Computed values

platinum vanadium sulfide (Pt3V2S8) [Pbam, #55] by DFT-HSE06 => computed smallest direct gap 0.97 eV, bandgap calculated with spin–orbit coupling (SOC) 0.76 eV, computed min. direct gap (incl. SOC) 0.97 eV
bismuth scandium sulfide (BiSc3S6) [P21/m, #11] by GW (G0W0@r2SCAN) => computed smallest direct gap 2.78 eV, quasiparticle renormalization factor Z at the VBM 0.76, quasiparticle residue at the bottom of the conduction band 0.75, bandgap calculated with spin–orbit coupling (SOC) 2.49 eV, computed min. direct gap (incl. SOC) 2.57 eV
gallium tin telluride (Ga2SnTe) [I-42d, #122] by DFT-HSE06 => computed smallest direct gap 0.69 eV
barium samarium indium telluride (Ba2SmInTe5) [Cmc21, #36], r2SCAN+rVV10 optimized structure by an optimally tuned hybrid (remark: 4f levels left out) => computed smallest direct gap 1.76 eV
C4S6 [P21/c, #14] by r2SCAN+rVV10 => computed smallest direct gap 1.77 eV
Sn(SeO3)2 [P21/c] by DFT-HSE06 => computed smallest direct gap 5.33 eV, bandgap calculated with spin–orbit coupling (SOC) 5.06 eV
potassium sodium tin fluoride (KNaSn2F6) [R3, #146] by DFT-HSE06 => computed smallest direct gap 5.13 eV, bandgap calculated with spin–orbit coupling (SOC) 5.07 eV, computed min. direct gap (incl. SOC) 5.12 eV
potassium silver technetium chloride (KAgTcCl6) [P-31c, #163] by r2SCAN+rVV10 => computed smallest direct gap 1.51 eV
potassium magnesium chloride (K4Mg3Cl10) [I4/mmm, #139] by DFT-HSE06 => computed smallest direct gap 6.53 eV, bandgap calculated with spin–orbit coupling (SOC) 6.11 eV
lithium actinium cobalt oxide (LiAc3Co2O9) [P-3m1, #164] by DFT-HSE06 => computed smallest direct gap 2.58 eV, bandgap calculated with spin–orbit coupling (SOC) 2.11 eV
FrP3O8 [P-3, #147] by DFT-HSE06 => computed smallest direct gap 7.02 eV, bandgap calculated with spin–orbit coupling (SOC) 6.85 eV, computed min. direct gap (incl. SOC) 7.01 eV
Au2SCl2 [P-1] by DFT-HSE06 => computed smallest direct gap 1.21 eV, bandgap calculated with spin–orbit coupling (SOC) 0.52 eV, computed min. direct gap (incl. SOC) 1.22 eV
vanadium selenide (VSe3) [P21/m, #11] by DFT-HSE06 => computed smallest direct gap 0.93 eV
CdS2O3·2H2O [P21/c, #14] by DFT-HSE06 => computed smallest direct gap 4.89 eV, bandgap calculated with spin–orbit coupling (SOC) 4.82 eV
CH5NTeZn [Pbca] by DFT-HSE06 => computed smallest direct gap 3.88 eV, bandgap calculated with spin–orbit coupling (SOC) 3.65 eV, computed min. direct gap (incl. SOC) 3.65 eV
Ba2YHO3 [P4/nmm] by DFT-HSE06 => computed smallest direct gap 4.63 eV, bandgap calculated with spin–orbit coupling (SOC) 4.58 eV
lanthanum palladium fluoride (LaPdF6) [Fm-3m, #225] by DFT-HSE06 => computed smallest direct gap 2.37 eV
thallium gold chloride (TlAuCl3) [C2/m, #12] by r2SCAN+rVV10 => computed smallest direct gap 1.17 eV, bandgap calculated with spin–orbit coupling (SOC) 0.83 eV
lead indium iodide (Pb2InI5) [I4/mcm, #140] by rev-vdW-DF2 => computed smallest direct gap 1.87 eV
ZnMnTe2 [P-4m2] by DFT-HSE06 => computed smallest direct gap 2.60 eV, bandgap calculated with spin–orbit coupling (SOC) 2.40 eV [lab value: ZnMnTe2 (alloy, F-43m): optical gap 2.0 eV (UV-vis-NIR absorption edge)]
rubidium sodium bromide (Rb2NaBr3) [C2/c, #15] by r2SCAN+rVV10 => computed smallest direct gap 4.64 eV
osmium germanide (Os2Ge3) [Pbcn, #60] by DFT-HSE06 => computed smallest direct gap 1.28 eV, bandgap calculated with spin–orbit coupling (SOC) 1.18 eV, computed min. direct gap (incl. SOC) 1.18 eV
Cs2Ge2SiO7 [Pmn21] by DFT-HSE06 => computed smallest direct gap 4.89 eV
indium aluminum fluoride (In3AlF6) [Fmmm, #69] by DFT-HSE06 => computed smallest direct gap 1.85 eV, bandgap calculated with spin–orbit coupling (SOC) 1.75 eV
Li3Sc4Cr3O6(CO3)6 [P-1, #2] by DFT-HSE06 => computed smallest direct gap 4.54 eV
potassium aluminum telluride (KAlTe2) [I4/mcm, #140] by DFT-HSE06 => computed smallest direct gap 2.57 eV
yttrium zinc fluoride (YZnF5) [C2/c, #15] by DFT-HSE06 => computed smallest direct gap 7.71 eV, bandgap calculated with spin–orbit coupling (SOC) 7.71 eV
KIn(TeO3)2 [Pnma, #62], geometry optimized with r2SCAN by G0W0@PBE => computed smallest direct gap 4.79 eV
CO2 [P42/mnm, #136] by DFT-HSE06 => computed smallest direct gap 8.71 eV
mercury zinc sulfide (Hg2ZnS3) [Cmc21, #36] by DFT-HSE06 => computed smallest direct gap 1.26 eV, bandgap calculated with spin–orbit coupling (SOC) 1.25 eV, density ρ 6.57 g/cm^3, E_compound − E_competing phases 6 meV per atom
TlFe3(SO4)2(OH)6 [R-3m] by DFT-HSE06 => computed smallest direct gap 2.75 eV, bandgap calculated with spin–orbit coupling (SOC) 2.71 eV
silver copper fluoride (AgCu2F6) [P21/c, #14] by DFT-HSE06 => computed smallest direct gap 2.86 eV